DFT results

## zircon-type YVO4
PBE results
calculated band-gap energy: 2.97 eV
experiment: band gap = 3.8 eV (zircon, single crystal, optical absorption and reflectance)